compound	space group	case	functional	remark	result	experiment
hexagonal NpP	P63/mmc	-	TM	-	density of states within about 0.2 eV of the Fermi level 1.540 states/eV per atom; mean Fermi velocity 1.558 10⁵ m/s; spin polarisation near the Fermi level 75.66 %; largest spin moment on one atom 3.717 μB	NpP (NaCl type, Fm-3m): ordered moment = 1.8 μB (for Np, smaller of two moments in 3+3- structure)
3R-MoS2	-	-	r2SCAN+rVV10	-	shear modulus 39 GPa; Young's modulus 96 GPa	MoS2 (phase not stated): Young's modulus = 270 GPa (ultrathin 2D layer)
trigonal CoMnAs2	P-3m1	-	DFT-r2SCAN	-	reflectance (450 nm) 47 %; reflectance (550 nm) 52 %; reflectance (633 nm) 56 %; reflectance (650 nm) 55 %	-
triclinic Cu2Mn3TiP6O24	P1	-	r2SCAN+U	-	hole mass (at 19° from [111]) 3.4 m_e; hole mass (at 23° from [10−1]) 25 m_e; hole mass (at 14° from b) 28 m_e	-
hexagonal MnN	P-62m	-	SevenNet-0 (machine-learned potential)	-	lowest optical phonon at the zone centre (negative if imaginary) 55.53 cm⁻¹	-
orthorhombic ZnY2S4	Pnma	neutral sulfur monovacancy, 8d (0.17, 0.52, 0.25), S-rich chemical potentials	DFT-r2SCAN	-	unrelaxed formation energy 4.67 eV; change of net moment 0.0 μB	-
cubic ordered Ga0.875Al0.125Sb	F-43m	-	DFT-r2SCAN	-	band gap's slope at 300 K (by vibrations at a fixed lattice) -0.21 meV/K; band gap's zero point shift (by vibrations at a fixed lattice) -21 meV; band gap's shift at 300 K (by vibrations at a fixed lattice) -71 meV	-
antifluorite Be2C	-	-	DFT-r2SCAN	-	distance to the next valence band 0.00 eV	-
orthorhombic CdTe	Pmmn	-	r2SCAN+rVV10	-	hole mass (along a) 0.46 m_e; hole mass (along c) 0.65 m_e; hole mass (along b) 1.0 m_e	CdTe (F-43m): hole mass = 0.72 mₑ (of the heavy hole); CdTe (zincblende, F-43m): hole mass = 0.66 m_e
amorphous-SiO2/mostly crystalline HfO2 interface with an oxide layer of C and Ta in a 50:50 ratio	-	-	DFT-r2SCAN	a learned potential made the glass	threshold shift -0.280 V; added thickness 3.643 Å	-
monoclinic Ti5O2	C2/c	-	DFT-r2SCAN	-	unscreened plasma energy of free electrons 1.83 eV; least unscreened plasma energy over polarisations 1.61 eV; lowest plasmon 15.31 eV; sunlight absorbed by an opaque piece 45 %; daylight through a 10 nm film 20 %; width of hyperbolic range 0.00 eV	-
tetragonal Co2HfY	P4/mmm	-	r2SCAN with spin–orbit coupling	-	spin magnetisation 0.23 T	-
SrNiPdSi2	I-4m2	-	DFT-r2SCAN	-	field gradient Vzz (Si) 2.62 ×10²¹ V/m²; field gradient's asymmetry (Si) 0.19	-
hexagonal Ni6MnSb	P-6m2	-	DFT-r2SCAN	-	log moment slope with log volume 0.85; hydrostatic bulk modulus 181 GPa	-
Cu4SnP10	R3m	electrons	HSE06 with spin–orbit coupling	-	highest power factor over relaxation time (with a coefficient of at least 100 microvolt per K, 300 K) 7.5 ×10¹⁰ W/(m K² s); highest power factor over relaxation time (with a coefficient of at least 100 microvolt per K, 600 K) 35 ×10¹⁰ W/(m K² s)	-
melt-quenched amorphous La–Hf–O (18.2 at.% La, 18.2 at.% Hf and 63.6 at.% O)	-	carbon on the oxygen site, site average	DFT-HSE06	this method missed its lab check; a learned potential made the glass	vertical level above valence band (charge -2 to -1) 2.42 eV; vertical level below conduction band (charge -2 to -1) 2.91 eV	-
film of orthorhombic SnS(100) on monoclinic CuNbO3(021)	-	-	r2SCAN+rVV10 with HSE06 band edges	-	valence offset (film less substrate) 1.03 eV	-
monoclinic Ac2CeRb3S6	C2/m	-	r2SCAN+rVV10	-	mean Bader basin volume (Rb) 28.9 Å³; mean Bader basin volume (Ce) 21.0 Å³; mean Bader basin volume (Ac) 25.2 Å³; mean Bader basin volume (S) 36.7 Å³	-
rhombohedral MnLiF3	R-3	-	r2SCAN+U	-	energy of formation -3.00 eV per atom	-
orthorhombic Rb3As9P2	Pbcn	-	r2SCAN+rVV10	-	volume 31.5 Å³ per atom	-
CuPS3	P42/mnm	-	DFT-r2SCAN	-	energy above hull 0.0 meV/atom; cohesive energy 3.54 eV/atom; density 3.01 g/cm³	-
orthorhombic AgNiY	Cmcm	-	DFT-PBEsol	-	density of states within about 0.2 eV of the Fermi level 0.678 states/eV per atom; shear modulus (Hill average) 32.75 GPa; Young's modulus (Hill average) 88.76 GPa; Drude plasma energy (mean over directions) 3.734 eV; resistivity times mean free path, ρλ (mean over directions) 15.28 10⁻¹⁶ Ω m²; Poisson's ratio (Hill average) 0.355	-
tetragonal RhLaP	I41md	(0 0 1) slab, half a layer of La termination above P and, on the other side, half a layer of La termination above Rh	DFT-r2SCAN	-	mean surface energy 1.53 J/m²; mean tensile surface stress averaged over directions -0.1 N/m	-
melt-quenched amorphous In–O (40 at.% In and 60 at.% O)	-	nitrogen at an interstitial site	DFT-HSE06	this method failed its lab check; a learned potential made the glass; often metastable	standard deviation over sites of the transition level above valence band (-1/-3) 0.06 eV	-
orthorhombic Sr2Si	Pnma	B on Si's site	DFT-HSE06	further charges may be stable	transition level above valence band (+2/0) 0.43 eV; transition level below conduction band (+2/0) 0.39 eV; transition level above valence band (0/-1) 0.61 eV; transition level below conduction band (0/-1) 0.20 eV	-
monoclinic CaSr5O6	C2/m	conduction electrons	r2SCAN with spin–orbit coupling	-	highest power factor over relaxation time (300 K) 11 ×10¹⁰ W/(m K² s); highest power factor over relaxation time (600 K) 30 ×10¹⁰ W/(m K² s); highest power factor over relaxation time (900 K) 51 ×10¹⁰ W/(m K² s)	-
monoclinic KYbC2O6	C2/c	-	DFT-r2SCAN	-	electron mass (along b) 16 m_e; electron mass (at 9° from a) 21 m_e	-
tetragonal SnNb2Ta	P4/mmm	-	DFT-r2SCAN	-	field gradient Vzz (Ta) 23.5 ×10²¹ V/m²; field gradient's asymmetry (Ta) 0.00; quadrupole coupling size (Ta) 1800 MHz; highest NQR line (Ta) 386 MHz; field gradient Vzz (Nb) -6.34 ×10²¹ V/m²; field gradient's asymmetry (Nb) 0.00	-
CdAs2	I4122	-	DFT-r2SCAN	-	volume 25.4 Å³ per atom	-
triclinic MgMo2O10P2	P1	-	r2SCAN+U	-	energy of formation -2.42 eV per atom	-
triclinic C6H16N2O10Te2V2	P-1	conduction electrons	r2SCAN with spin–orbit coupling	-	Seebeck coefficient at 300 K (doping 1e+18 per cm³) -687 μV/K; Seebeck coefficient at 300 K (doping 1e+19 per cm³) -488 μV/K; Seebeck coefficient at 300 K (doping 1e+20 per cm³) -289 μV/K; Seebeck coefficient at 300 K (doping 1e+21 per cm³) -88 μV/K	-
SrScS2	R-3m	on the lattice of CaScS2	DFT-r2SCAN	-	mean distance to the nearest neighbour 2.657 Å; mean distance from the Sr site to its 6 nearest neighbours 2.840 Å	-